Sr2HfIrO6 (Fm-3m) by r2SCAN -> shear modulus 88.3 GPa, modulus of elasticity 229 GPa, Poisson's ratio 0.30, volumetric mass density 8.18 g/cm3, inverse volume compressibility 190 GPa, universal anisotropy index A^U 0.73
LaMg2H7 (P41212) by r2SCAN -> unsigned quadrupole coupling constant (QCC) of Mg 2.39 MHz, position of the highest-frequency peak in the magnesium NQR spectrum 0.657 MHz
CaF2-type cobalt disilicide by RPA@r²SCAN -> formation energy -0.30 eV atom⁻¹ [observed: formation enthalpy -24.6 kcal/mol (298 K)]
tetragonal Sr2ScO3F (P4/nmm, no. 129), n-type carriers by r²SCAN with spin–orbit coupling -> thermopower at 600 K for a doping level of 1e+18 cm⁻³ -493 μV K⁻¹, thermopower at 600 K for a doping level of 1e+19 cm⁻³ -297 μV K⁻¹, thermopower at 600 K for a doping level of 1e+20 cm⁻³ -121 μV K⁻¹
cubic MnRh3H4 (Pm-3m, no. 221) by r2SCAN -> magnetic moment 0.72 μB/atom
tetragonal LaAu2Al2 (P4/nmm, no. 129) by r2SCAN -> wavelength at the reflectance minimum 600 nm, reflectance R(λ_dip) 48 %
tetragonal HfRhCu2 (P4/mmm, no. 123) by r2SCAN -> bulk modulus B 176 GPa
monoclinic MnPt8Al2 (C2/m, no. 12) by r2SCAN -> orbital-resolved DOS at E_F for Mn 3d (eV⁻¹ per Mn atom) 0.25, orbital-resolved DOS at E_F for Pt 5d (eV⁻¹ per Pt atom) 0.68, orbital-resolved DOS at E_F for Al 3p (eV⁻¹ per Al atom) 0.18
tetragonal MgIrZn2 (I4/mmm, no. 139) by PET-MAD-S 1.6 (machine-learned potential) -> wavenumber of the lowest-lying optical phonon at the Brillouin zone centre (negative if imaginary) 124.7 cm-1
double perovskite La2MgSnO6 by Slack's formula on r²SCAN's elastic constants -> phonon thermal conductivity at T = 300 K (Slack model) 7.32 W/(m K)
triclinic La5CoRe3O16 (P-1, no. 2) by r²SCAN+U -> saturation magnetic polarisation J_s 0.036 T [observed: saturation moment per atom 0.052 μB (powder, in a saturating field, 2 K, SQUID magnetization at 5 T)]
Sr2FeVO6 (P4/mmm) by r²SCAN+U -> volume scaling exponent of the magnetic moment 0.24, inverse volume compressibility 164 GPa
LaSi/InP(100) by r²SCAN with HSE06 band edges (remark: this method failed a lab check: a barrier's change between two contacts on one III–V crystal; this method failed a lab check: a barrier's change between two nitrides or other such compounds on Si or Ge) -> Schottky barrier to the conduction band 0.48 eV, Schottky barrier to the valence band 0.85 eV
tetragonal LaOCl (P4/nmm) by r2SCAN -> rms displacement of La along c at 298 K 0.080 Å, root mean square atomic displacement (La, ⊥ c, 298 K) 0.072 Å, rms displacement of O along c at 298 K 0.094 Å, root mean square atomic displacement (O, ⊥ c, 298 K) 0.079 Å, rms displacement of Cl along c at 298 K 0.100 Å, root mean square atomic displacement (Cl, ⊥ c, 298 K) 0.113 Å
TbHo3S6 (P21/m), self-trapped electron by r2SCAN (remark: no self-trapped carrier was found) -> energy gain upon self-trapping 0.00 eV
trigonal Ga6P2As3Sb (P3m1, no. 156) by PET-MAD-S 1.6 (machine-learned potential) -> atomic volume 22.9 Å³/atom